With r2SCAN + SOC, we obtain for SrSb<sub>2</sub> [P2<sub>1</sub>/m, #11] (remark: The undoped crystal's own electrons and holes change the coefficient by 10 μV/K or more up to 10¹⁹ per cm³ at 300 K, up to 10²⁰ at 600 K and up to 10²⁰ at 900 K, and the second set's often at heavier doping and lower temperature too. Those values, of which some even have their sign reversed, hang on the gap, and on giving electrons and holes the same relaxation time. r2SCAN usually makes a gap too narrow. HSE06 gives these bands a gap of 0.07 eV) an intrinsic Seebeck coefficient at 300 K with DOS scattering of 53 μV K⁻¹, an intrinsic Seebeck coefficient at 600 K with DOS scattering of 41 μV K⁻¹ and an intrinsic Seebeck coefficient at 900 K with DOS scattering of 33 μV K⁻¹.

With r2SCAN+U, we obtain for CoMn3O8 [R-3m] a net magnetization of 0.83 Bohr magnetons per atom.

Calculations on Ca6MgIn5 [Cmmm] with r2SCAN yield a D(E<sub>F</sub>) of 0.46 per eV per atom.

Calculations on Ba<sub>2</sub>PbB<sub>6</sub>O<sub>12</sub> [R-3c, #167] with r2SCAN yield a computed E<sub>gap</sub> of 4.60 eV.

Calculations on Ba<sub>4</sub>SrCa<sub>3</sub> [Pmn2<sub>1</sub>, #31] with r2SCAN yield an occupation n_5p per Ba atom of 6.0 and a centre of gravity of the occupied Ba 5p states with respect to the Fermi energy of -14.55 eV.

Calculations on NaFeTiTe<sub>3</sub> [P-1, #2] with r2SCAN yield a convex hull distance ΔE<sub>hull</sub> of 14 meV per atom, an energy of cohesion of 3.58 eV atom⁻¹, a ρ of 5.34 g/cm³ and a heat of formation with spin-orbit effects included of -0.698 eV atom⁻¹.

With r2SCAN+rVV10, we obtain for C<sub>6</sub>H<sub>5</sub>ClN<sub>4</sub> [P2<sub>1</sub>/c, #14] an average volume per atom of 10.3 Å³/atom. Measurements on it find a volume of 10.77 Å³/atom (100 K, diffraction).

Calculations on K<sub>3</sub>LaNp<sub>2</sub>Te<sub>6</sub> [C2/m, #12] with r2SCAN+rVV10 yield a CBM effective mass of 0.53 m0.

With r2SCAN, we obtain for Sr<sub>2</sub>Pd<sub>6</sub>As [C2/m, #12] an elastic tensor component C<sub>46</sub> of -7.8 GPa.

Calculations on Bi2CuVO7 [P-1] with r2SCAN yield a shear modulus μ of 34.8 GPa, an E-modulus of 90.5 GPa, a Poisson's ratio of 0.30, a ρ of 7.14 g/cm³, a bulk modulus of elasticity of 64.2 GPa and a universal elastic anisotropy (A<sub>U</sub>) of 1.4.

With r2SCAN+rVV10, we obtain for the Pd(001)/Nb<sub>2</sub>O<sub>5</sub>(100) (B-type pentoxide type) interface an interfacial distance of 1.75 Å.

With r2SCAN, we obtain for MnPt<sub>2</sub>Cu [P4/mmm, #123] an elastic tensor component C<sub>11</sub> of 279 GPa, an elastic tensor component C<sub>12</sub> of 156 GPa, an elastic tensor component C<sub>13</sub> of 161 GPa, an elastic tensor component C<sub>33</sub> of 245 GPa, an elastic tensor component C<sub>44</sub> of 102 GPa and an elastic tensor component C<sub>66</sub> of 118 GPa.

Calculations on Rb<sub>3</sub>AgCu<sub>2</sub>F<sub>9</sub> [P-1, #2] with r2SCAN+U yield a convex hull distance ΔE<sub>hull</sub> of 21 meV per atom and a ρ of 4.99 g/cm³.

With r2SCAN, we obtain for La2Ir3PtGe4 [P-4m2] a d<sub>NN</sub>(Ir–Ge) of 2.45 Å, a d<sub>NN</sub>(Pt–Ge) of 2.55 Å and a d<sub>NN</sub>(La–Ir) of 3.25 Å.

With the study of a defect (r2SCAN, against HSE06's band edges), we obtain for a S interstitial defect in In<sub>4</sub>Sn<sub>3</sub>O<sub>12</sub> [P-1, #2] a defect formation energy (DFE) with E<sub>F</sub> at the center of the band gap, under defect-favoring growth conditions of -0.23 eV and an interstitial formation energy at mid-gap (elemental reference) of -0.37 eV.

With DD-RSH-CAM, we obtain for O vacancy in Y2Mo4O15 [P21/c] (site 4e at 0.28 0.65 0.08) (remark: further charges may be stable) a (+/2+) level relative to the valence band maximum of 4.29 eV and a (+/2+) level's depth below the conduction band minimum of 2.33 eV.

With HSE06, we obtain for RaTa<sub>8</sub>O<sub>14</sub> [Pbam, #55] a computed direct gap E<sub>g</sub>^dir of 1.07 eV.

Calculations on the (001) Ge<sub>4</sub>SeS<sub>3</sub> surface [P-1, #2] (2 Ge termination above SeS, from the bulk band edges) with r2SCAN+rVV10 yield a surface electron affinity χ of 3.69 eV.

Calculations on tungsten hemiboride [I4/mcm, #140] with r2SCAN yield a B<sub>0</sub> of 348 GPa.

With PET-MAD-S 1.6 (machine-learned potential), we obtain for AuKBr$_{2}$ [P6$_{3}$/mmc, no. 194] (on the lattice of KAuCl2) a lowest optical-branch frequency at the BZ center (negative for an imaginary mode) of -28.53 1/cm.

With r2SCAN+rVV10, we obtain for Ho<sub>2</sub>MgSe<sub>4</sub> spinel an average partial charge on holmium by Bader partitioning of 1.91 e, an average partial charge on magnesium by Bader partitioning of 1.66 e and an average partial charge on selenium by Bader partitioning of -1.37 e.

With r2SCAN, we obtain for BiU<sub>2</sub>N<sub>2</sub> [I4/mmm, #139] a maximum ρλ over the transport axes of 63.1 ×10⁻¹⁶ Ω m² and a transport spin polarization of 32 %.

Calculations on chromous hydrazine sulfate [P-1, #2] with r2SCAN+rVV10 yield a vibrational contribution to the free energy at 50 K of 196 meV per atom, a vibrational contribution to the free energy at 100 K of 195 meV per atom, a vibrational contribution to the free energy at 200 K of 189 meV per atom, a vibrational contribution to the free energy at 298 K of 179 meV per atom, a vibrational contribution to the free energy at 600 K of 127 meV per atom and a vibrational contribution to the free energy at 1000 K of 19 meV per atom.

With r2SCAN+rVV10, we obtain for C<sub>14</sub>H<sub>14</sub>ClNO<sub>4</sub> [P-1, #2] a convex hull distance ΔE<sub>hull</sub> of 268 meV per atom, an energy of cohesion of 4.90 eV atom⁻¹ and a ρ of 1.56 g/cm³.

With r2SCAN, we obtain for Y<sub>3</sub>PdZn<sub>3</sub>Ge<sub>2</sub> [P-62m, #189] a L* of 74, a redness (a*) of 3, a CIE b* of -2 and a chroma in the CIE L*a*b* colour space of 3.

Calculations on CdPb<sub>3</sub>Se<sub>4</sub> [I-42m, #121] with PBEsol (remark: without LO-TO splitting) yield a highest Γ-point phonon frequency of 155 1/cm.

With r2SCAN, we obtain for YAgAl [C2/m, #12] a width of the hyperbolic region of 0.00 eV and an average interband ε₂ between 800 and 2500 nm of 37.

Calculations on olivine-type NaGdGeO<sub>4</sub> with HSE06 yield a computed direct gap E<sub>g</sub>^dir of 5.57 eV and a computed E<sub>gap</sub> with SO coupling of 5.45 eV.

With r2SCAN, we obtain for Cs<sub>4</sub>Ca<sub>2</sub>Te<sub>3</sub>S [Cm, #8] a mean electronic dielectric constant ε<sub>∞</sub> of 3.574 and an isotropically averaged refractive index n(λ → ∞) of 1.890.

Calculations on MgCo<sub>4</sub>Zn<sub>8</sub> [I4/mmm, #139] with r2SCAN yield a real permittivity ε′ at 633 nm of -1.1 and an ε<sub>2</sub> at 633 nm of 19.

Calculations on the (112) surface of D022 HfAl3 [I4/mmm] with r2SCAN (remark: on (112), with the saddle 0.27 eV below the gas) yield a r2SCAN activation energy for H<sub>2</sub> dissociation from the gas phase of 0 eV.

With WC, we obtain for Sc<sub>3</sub>N<sub>2</sub> [P-3m1, #164] a near-Fermi-level density of states (DOS, window half-width ≈ 0.2 eV) of 0.317 states/eV per atom.